DFT results

Crystal, Symmetry, Case, Theory, Remark, Result, observed
face-centered cubic Au(110) deposited on tetragonal AgInS2(110), -, -, r2SCAN+rVV10, -, minimum interfacial distance 2.38 Å; interface dipole potential -0.381 eV, -
NbMn2Pt9 intermetallic, "P4/mmm, no. 123", -, r²SCAN, -, EFG V_zz (Nb) -0.49 ×10²¹ V/m²; η_Q(Nb) 0.00; magnitude of C_Q(Nb) 3.81 MHz; highest-frequency Nb NQR line 0.636 MHz; EFG V_zz (Mn) 0.39 ×10²¹ V/m²; η_Q(Mn) 0.00, -
La3CuO2S3, Pnma, -, r²SCAN, -, 2p orbital population per O atom (occupied states) 4.7; mean energy of the filled oxygen 2p states measured from the valence band edge -3.40 eV; 3p orbital population per S atom (occupied states) 4.7; mean energy of the filled sulfur 3p states measured from the valence band edge -2.93 eV, -
MgNbNi4, F-43m, -, r²SCAN, "metallic, and in good metals electrons carry most of the heat", K/G 2.09; longitudinal acoustic velocity 6.29 km/s; shear sound velocity 3.40 km/s; Debye velocity 3.79 km/s; θ_D 486 K; minimum lattice thermal conductivity 1.3 W/m·K, -
Ag2TeO4, Fddd, -, BLYP, doubtful: the gap is so narrow that the bands may be crossed or inverted, calculated min. direct gap 0.056 eV, -
Sc5Pt9Si7 (scandium platinum silicide), "P-6, no. 174", -, r²SCAN, -, "unscreened Drude plasma energy 1.36 eV; minimum principal-axis bare plasma energy ħω_p,min 1.08 eV; lowest volume plasmon energy E_p 19.21 eV; solar absorptance α_s (opaque) 50 %; T_vis of a 10 nm film 20 %; width of the hyperbolic frequency range 0.00 eV", -
V2O5(001) covered by Rh(111), -, -, r2SCAN+rVV10, -, separation between the metal and substrate slabs 1.90 Å, -
face-centered cubic Rh(110) deposited on skutterudite CoSb3(110), -, -, r2SCAN+rVV10, -, minimum interfacial distance 2.47 Å, -
SrBiO2I, "Cmcm, no. 63", evaluated at temperature T = 300 K, r²SCAN, -, median free path of the heat carriers 17 nm; median v_g of heat-carrying phonons 1.8 km/s; median phonon scattering time for heat-carrying modes 11 ps, -
Sc4Pd2PtAu intermetallic, "R-3m, no. 166", -, r²SCAN, -, EFG V_zz (Pd) -0.37 ×10²¹ V/m²; η_Q(Pd) 0.00; magnitude of C_Q(Pd) 5.84 MHz; highest-frequency Pd NQR line 1.75 MHz, -
UOBr3, "P42/mnm, no. 136", -, r2SCAN+rVV10, -, net spin moment 0.00 Bohr magnetons per atom, -
Bi8Te3 (bismuth telluride), "C2/m, no. 12", "point defect Sn(Bi) (site 4 of 4), 1/24 substitution", HSE06, -, calculated HOMO-LUMO gap 0.000 eV, -
BaSrSb4, Pm, -, r2SCAN+rVV10, -, bulk resistivity times mean free path along the axis where the product is largest 989 ×10⁻¹⁶ Ω m², -
Fe3Cr2Ti(PO4)6, "P1, no. 1", -, r2SCAN+U, -, volume 12.0 Å³ per atom, -
Ti2Ta2VB6 (titanium tantalum vanadium boride), "Cmmm, no. 65", -, r²SCAN, -, magnitude of C_Q(Ta) 607 MHz; highest-frequency Ta NQR line 127 MHz; EFG V_zz (V) -4.60 ×10²¹ V/m²; η_Q(V) 0.81; magnitude of C_Q(V) 5.78 MHz; highest-frequency V NQR line 1.15 MHz, -
PbTcO4Br, "C2/m, no. 12", -, r2SCAN+rVV10, -, energy above the convex hull 30 meV per atom; E_coh 4.64 eV atom⁻¹; ρ 5.10 g/cm3; ΔE_f with SOC -1.362 eV atom⁻¹, -
AlCr5Se8 (aluminum chromium selenide), "F-43m, no. 216", -, r²SCAN, -, avg. on-site spring constant k of Al 138 N/m; avg. on-site spring constant k of Cr 148 N/m; avg. on-site spring constant k of Se 129 N/m, -
trigonal BiPO4(0001) on top of trigonal La2O2Se(0001), -, -, r2SCAN+rVV10 with HSE06 band edges, -, VBO (BiPO4 relative to La2O2Se) -3.09 eV, -
CmTiO3, Pnma, -, r2SCAN+U, -, d_NN(Ti–O) 2.02 Å; nearest-neighbour distance d(Cm–O) 2.33 Å, -
Cd3Zn2S3Se2, R3m, -, PBEsol, -, harmonic average of the effective mass of holes over crystal directions 0.250 m0, -
NaVO3, R3c, (10-14) surface, r2SCAN+rVV10, may be polar, E_surf 1.93 J m⁻², -
Cs2HfSe3 (cesium hafnium selenide), "Cmcm, no. 63", -, HSE06, -, lowest Γ-point phonon frequency excluding acoustic modes (imaginary reported as negative) 24.49 1/cm, -
TiPtSi (titanium platinum silicide), "F-43m, no. 216", n-type conduction, r2SCAN with spin–orbit coupling, "The undoped crystal's own electrons and holes change the coefficient by 10 μV/K or more up to 10¹⁸ per cm³ at 900 K, and the second set's often at heavier doping and lower temperature too. Those values hang on the gap, and on giving electrons and holes the same relaxation time. HSE06 gives these bands a gap of 1.55 eV", Seebeck coefficient at 300 K and a carrier concentration of 1e+18 cm⁻³ -526 uV/K; Seebeck coefficient at 300 K and a carrier concentration of 1e+19 cm⁻³ -329 uV/K; Seebeck coefficient at 300 K and a carrier concentration of 1e+20 cm⁻³ -150 uV/K; Seebeck coefficient at 300 K and a carrier concentration of 1e+21 cm⁻³ -40 uV/K, -
Ti3PtN, Imma, -, r²SCAN, -, optical absorption per unit volume of a small spherical particle in water between 400 and 700 nm 13 μm²/μm³; optical absorption per unit volume of a small spherical particle in water between 700 and 1350 nm 4.9 μm²/μm³, -
Ca3Pt4Ge4 (calcium platinum germanide), "Immm, no. 71", -, r²SCAN, -, intensity reflection coefficient at 450 nm 42 %; intensity reflection coefficient at 550 nm 46 %; intensity reflection coefficient at 633 nm 47 %; intensity reflection coefficient at 650 nm 48 %, -
MnRuGe4 (manganese ruthenium germanide), "I4/mcm, no. 140", -, r²SCAN, -, PDOS(E_F) of manganese 3d orbitals per eV per atom of Mn 0.084; PDOS(E_F) of ruthenium 4d orbitals per eV per atom of Ru 0.088; PDOS(E_F) of germanium 4s orbitals per eV per atom of Ge 0.020; PDOS(E_F) of germanium 4p orbitals per eV per atom of Ge 0.058, -
ZrTaVO6 (zirconium tantalum vanadium oxide), "P42nm, no. 102", -, r2SCAN+U, -, 4d orbital population per Zr atom (occupied states) 1.7; mean energy of the filled zirconium 4d states measured from the valence band edge -4.83 eV; 5d orbital population per Ta atom (occupied states) 2.3; mean energy of the filled tantalum 5d states measured from the valence band edge -5.31 eV; 3d orbital population per V atom (occupied states) 3.0; mean energy of the filled vanadium 3d states measured from the valence band edge -2.12 eV, -
Ba5SnTe6 (barium tin telluride), "C2/m, no. 12", point defect H(i), HSE06, -, transition level (−/+) above E_v 1.17 eV; transition level (−/+) below E_c 1.12 eV, -
BaFe2(SeO3)4, "P2/c, no. 13", -, r2SCAN+U, -, valence-band separation E_v1 − E_v2 within the VBM spin channel 0.00 eV, -
AlN (aluminum nitride), -, nearest-neighbor Y(Al)–Li(Al) pair, r²SCAN, the host may rearrange around Li_Al–Y_Al(+1), "pairing energy ((Li(Al)-Y(Al))[+] from Li(Al)[+] + Y(Al)[0], isolated defects minus complex) 0.42 eV", -
MgIn2S4 (magnesium indium sulfide), "I-42m, no. 121", -, r²SCAN, -, volume 25.4 Å³ per atom, MgIn2S4 (Fd-3m): volume 21.80 Å³/atom (diffraction)
AgMgIn2Te4 (silver magnesium indium telluride), "Fmm2, no. 42", -, r2SCAN+rVV10, "metallic, and in good metals electrons carry most of the heat", K/G 2.80; longitudinal acoustic velocity 3.02 km/s; shear sound velocity 1.49 km/s; Debye velocity 1.67 km/s; θ_D 153 K; minimum lattice thermal conductivity 0.32 W/m·K, -